Simulation summary

Crystal & Space group & Case & Method & Remark & Result & lab value \\
\hline
α-elemental bismuth & - & -1.6% biaxial strain in the (11-20) plane & GGA-PBEsol & without LO-TO splitting & top optical phonon 95 cm-1 & unstrained Bi (rhombohedral, R-3m): highest zone-centre phonon = 90 cm⁻¹ (single crystal, 300 K, Raman scattering) \\
calcium molybdenum oxide (Ca$_3$Mo$_2$O$_7$) & Cc & - & r²SCAN+U & - & rms displacement at 298 K (Ca, a) 0.077 Å; rms displacement at 298 K (Ca, b) 0.086 Å; rms displacement at 298 K (Ca, c) 0.084 Å; rms displacement at 298 K (Mo, a) 0.060 Å; rms displacement at 298 K (Mo, b) 0.056 Å; rms displacement at 298 K (Mo, c) 0.055 Å & - \\
L12 Pt$_3$Mn & - & - & r2SCAN meta-GGA & - & absorption of a small sphere in water (400 to 700 nm) 10 μm²/μm³; absorption of a small sphere in water (700 to 1350 nm) 4.5 μm²/μm³ & - \\
manganese rhodium sulfide (Mn$_2$RhS$_4$) & P4$_1$22 & - & r2SCAN meta-GGA & - & energy above hull 30 meV/atom; cohesive energy 4.24 eV/atom; density 4.43 g/cm³ & - \\
cubic CoSi(100)/orthorhombic LiC(112) & - & - & r²SCAN+rVV10 with HSE06 band edges & this method failed a lab check: a barrier's change between two metals on one substrate & electron barrier 1.58 eV; hole barrier 3.06 eV & - \\
crystalline Nb$_3$HfC$_4$ electrode on a-ZrO$_2$, interfacial oxygen 4.5 nm⁻² & - & - & r²SCAN with HSE06 band edges & a learned potential made the glass; doubtful & hole barrier 3.935 eV & - \\
tetragonal CoSe & P4/nmm & - & r²SCAN+SOC & - & orbital moments (spins along [1 −1 0], Co) 0.091 μB; orbital moments (spins along c, Co) 0.075 μB & - \\
Au3ScO6 & P-1 & N on O's site, site 2i at 0.32 0.65 0.67 & r²SCAN with HSE06 band edges & - & transition level above valence band (+1/0) 0.30 eV; transition level below conduction band (+1/0) 2.23 eV; transition level above valence band (0/-1) 2.05 eV; transition level below conduction band (0/-1) 0.49 eV & - \\
NiPd4 & R-3m & - & r²SCAN+SOC & - & orbital moments (spins along c, Ni) 0.068 μB; orbital moments (spins along a, Ni) 0.057 μB & - \\
V3Fe2 & P4/mmm & - & r2SCAN meta-GGA & - & volume 12.7 Å³/atom & - \\
scandium magnesium germanide (ScMg$_2$Ge) & P4/mmm & - & r2SCAN meta-GGA & - & resistivity times mean free path along worst axis 17.6 ×10⁻¹⁶ Ω m² & - \\
calcium zirconium oxide (CaZrO$_3$) & R3c & - & r2SCAN meta-GGA & - & theoretical band gap 4.98 eV & - \\
C$_{14}$H$_4$S$_{12}$ & P2$_1$ & - & rVV10 & - & volume 15.7 Å³/atom & volume = 16.21 Å³/atom (210 K, diffraction) \\
potassium gold selenide (K$_3$AuSe$_2$) & R$\bar{3}$c & neutral Se$_\text{i}$, 24-atom cell & PBEsol0 & - & theoretical widest gap near the Fermi level 3.565 eV; theoretical gap between filled and empty levels 3.565 eV & - \\
BaMoF7 & P21/m & - & r²SCAN+U & - & site moments (Mo) 0.55 μB & - \\
cubic Na(110) on top of hexagonal Ta$_3$AlC$_2$(0001) & - & - & r²SCAN+rVV10 & - & work of separation 1.59 J/m²; shortest distance across 3.05 Å; contact potential -2.11 eV & - \\